formula, symmetry, system, method, remark, result, lab value
FeCo2Pd3, P4/mmm, "neutral iron vacancy defect (Vac_Fe), Fe-rich", DFT (r2SCAN), -, E_f 2.4 eV, -
elpasolite Cs2NaCeCl6, -, -, r2SCAN+U, -, calculated smallest valence-to-conduction band separation at the same k-point 2.15 eV, "Cs2NaCeCl6 (Fm-3m): optical gap = 3.52 eV (nanostructure, UV-vis absorption)"
C9Fe3O9Te2, P-1, at 0.5 GPa, rVV10, -, average volume per atom 16 Å³ per atom, C9Fe3O9Te2 (P-1) at ambient pressure: volume = 17.23 Å³/atom (diffraction)
Fe5CoGe2, Pn-3m, -, DFT (r2SCAN), -, average volume per atom 12 Å³ per atom, -
BaAg3Pb, I4mm, -, DFT-PBEsol, without LO-TO splitting, highest Γ-point phonon frequency 149 cm^-1, -
Ca5Ir3O12, P-62m, -, DFT (r2SCAN), -, "E(lowest collinear) − E(noncollinear) 0.0 meV per magnetic atom; energy lowering due to spin noncollinearity with the structure frozen 0.0 meV per magnetic atom; noncoplanar energy gain ΔE vs. the lowest collinear or coplanar spin arrangement 0.0 meV per magnetic atom; E(trial's own order) − E(lowest order found, collinear or not) 0.0 meV per magnetic atom; resultant moment per magnetic site with spin orientations relaxed 0.56 μB; net magnetization after relaxing the spin orientations 0.08 T", -
zinc tin oxide glass (Zn0.75Sn0.25O1.25), -, -, r2SCAN+rVV10, a learned potential made the glass, electronic dielectric constant 4.28; static dielectric constant 13.2, -
LiRh3Si2, P-3m1, -, DFT (r2SCAN), -, Rh–Si nearest-neighbor distance 2.44 Å; Li–Rh nearest-neighbor distance 2.53 Å, -
Li4Si2H(021) slab, Cmmm, terminated by half a plane of Li over Li and Si, DFT (r2SCAN), -, E_vac − E_F 2.5 eV, -
PtGeSe, P2_1/c, -, hybrid DFT (HSE06), -, calculated smallest valence-to-conduction band separation at the same k-point 0.92 eV; calculated band-gap energy (incl. SOC) 0.34 eV; calculated lowest direct bandgap including spin-orbit interaction 0.91 eV, -
PbMg5Se4Te2, P3m1, -, hybrid DFT (HSE06), -, calculated minimum direct band gap 2.224 eV, -
PrRh2Ge2, I4/mmm, -, DFT (r2SCAN), -, bandwidth of hyperbolic dispersion 0.00 eV; mean imaginary dielectric constant ε₂ due to interband transitions at wavelengths of 800 to 2500 nm 29, -
Cu2MgSiSe2S2, Fmm2, vanadium on the magnesium site, hybrid DFT (HSE06), -, (+1/0) thermodynamic transition level above the valence band edge 0.22 eV; (+1/0) thermodynamic transition level below the conduction band edge 2.19 eV, -
ordered Ca3As1.5P0.5, P2_1/c, -, r2SCAN+rVV10, -, pressure coefficient of the band gap dE_g/dP 39.7 meV/GPa; calculated band gap volume deformation potential -1.63 eV; calculated derivative of the smallest direct gap with respect to ln V -1.63 eV; bulk modulus B 41.1 GPa, -
Pb6S5Te, C2/m, -, DFT-PBEsol, -, bulk modulus B_0 55 GPa, -
Ti4Ru, I4/m, on the lattice of Zr4Ru, DFT (r2SCAN), without LO-TO splitting, highest Γ-point phonon frequency 204 cm^-1, -
Hf3AsP2, P6_3/mmc, -, DFT (r2SCAN), -, V_zz at the As nucleus -0.33 ×10²¹ V/m²; As quadrupolar asymmetry parameter η_Q 0.00; As quadrupolar coupling magnitude 2.50 MHz; max. NQR freq. (As) 1.25 MHz; V_zz at the P nucleus 0.42 ×10²¹ V/m²; P quadrupolar asymmetry parameter η_Q 0.00, -
ZrPd8Zn2, C2/m, -, DFT (r2SCAN), -, Zn quadrupolar coupling magnitude 5.61 MHz; max. NQR freq. (Zn) 1.67 MHz, -
PtAg3, I4/mmm, -, hybrid DFT (HSE06), -, mean density of states in a window of roughly ±0.2 eV centred on E_F 0.226 states/eV per atom; Fermi velocity averaged over the Fermi surface 11.84 10⁵ m/s; G_H 38.36 GPa; Young's modulus (Voigt–Reuss–Hill average) 104.2 GPa; c11 153.0 GPa; c12 102.4 GPa, -
ordered Hf0.5Zr0.5IrCoIn, P-4m2, -0.8% biaxial strain in the (001) plane, v2-sregTM, -, net magnetic moment μ 0.3 Bohr magnetons per atom, -
PNO, P-4, -, DFT-PBEsol, -, lowest zone-centre optic mode frequency (negative when imaginary) 79.66 cm^-1; mean phonon thermal conductivity κ_ph at a temperature of 300 K 32.14 W/(m K); phonon thermal conductivity κ_ph in the plane normal to c at 300 K 35.75 W/(m K); lattice thermal conductivity in the c direction at 300 K 24.93 W/(m K); average κ_L at 300 K (isotopically pure) 32.17 W/(m K), -
BaEuZn2O2Se2, P3m1, -, DFT (r2SCAN), -, current spin polarization 4 %, -
C6O3N6, P6_3/m, -, r2SCAN+rVV10, -, average volume per atom 13 Å³ per atom, -
Ca2HfO4, Pbam, -, DFT (r2SCAN), -, implicit (volume expansion) part of the temperature derivative of the energy gap at 300 K -0.07 meV/K; thermal-expansion term of the zero-point band-gap renormalisation -16 meV; thermal expansion contribution to the band gap renormalization at 300 K (including zero-point expansion) -28 meV, -